HSE06 run on orthorhombic Ba3GeS5 (Pnma), structure relaxed with r2SCAN+rVV10 finished: calculated minimum direct energy gap = 3.27 eV; vs lab value: band gap = 3.0 eV (orthorhombic, single crystal)
HSE06 run on monoclinic bismuth(III) telluride (C2/m) finished: calculated minimum direct energy gap = 0.67 eV, calculated energy gap including spin-orbit interaction = 0.15 eV, calculated lowest direct bandgap including spin-orbit interaction = 0.20 eV; vs lab value: Bi2Te3 (R-3m): smallest direct gap = 0.18 eV; Bi2Te3 (tetradymite-type, R-3m): band gap = 0.13 eV (300 K)
r2SCAN+U run on monoclinic Li4FeNbO6 (C2) finished: calculated minimum direct energy gap = 2.80 eV
HSE06 run on triclinic C11H10N4 (P-1) finished: calculated minimum direct energy gap = 3.82 eV, calculated energy gap including spin-orbit interaction = 3.75 eV
HSE06 run on orthorhombic Rb2Co3S4 (Ibam) finished: calculated minimum direct energy gap = 2.82 eV
HSE06 run on orthorhombic niobium oxytrifluoride (P212121) finished: calculated minimum direct energy gap = 5.43 eV, calculated energy gap including spin-orbit interaction = 5.38 eV
HSE06 run on TlPd2S3 (R-3m) finished: calculated minimum direct energy gap = 1.67 eV, calculated energy gap including spin-orbit interaction = 1.48 eV, calculated lowest direct bandgap including spin-orbit interaction = 1.66 eV
HSE06 run on BaAgSb0.267P0.733 (P63/mmc), randomly substituted solid solution finished: calculated minimum direct energy gap = 1.14 eV, calculated band-gap bowing = -0.21 eV
HSE06 run on LiBaHf2F11 (I4/m) finished: calculated minimum direct energy gap = 9.06 eV, calculated energy gap including spin-orbit interaction = 9.05 eV, calculated lowest direct bandgap including spin-orbit interaction = 9.05 eV
r2SCAN+U run on tetragonal Ba3Ce2O5F2 (I4/mmm) finished: calculated minimum direct energy gap = 0.26 eV
HSE06 run on triclinic C17H17N3 (P-1) finished: calculated minimum direct energy gap = 4.46 eV, calculated energy gap including spin-orbit interaction = 4.44 eV
HSE06 run on monoclinic Na3Mg2SbO6 (C2/m) finished: calculated minimum direct energy gap = 5.28 eV, calculated energy gap including spin-orbit interaction = 5.14 eV, calculated lowest direct bandgap including spin-orbit interaction = 5.27 eV
HSE06 run on alpha-molybdic oxide (Pnma) finished: calculated minimum direct energy gap = 4.27 eV; vs lab value: MoO3 (orthorhombic alpha-MoO3, Pnma): smallest direct gap = 3.2 eV (nanostructure, diffuse reflectance spectroscopy)
HSE06 run on tetragonal AgIn3Sb2Te2 (P-4m2) finished: calculated minimum direct energy gap = 0.45 eV, calculated energy gap including spin-orbit interaction = 0.22 eV, calculated lowest direct bandgap including spin-orbit interaction = 0.22 eV
HSE06 run on triclinic AgBi2Cl8 (P-1) finished: calculated minimum direct energy gap = 1.70 eV, calculated energy gap including spin-orbit interaction = 1.68 eV
HSE06 run on rhombohedral Y3RuO6 (R-3) finished: calculated minimum direct energy gap = 2.21 eV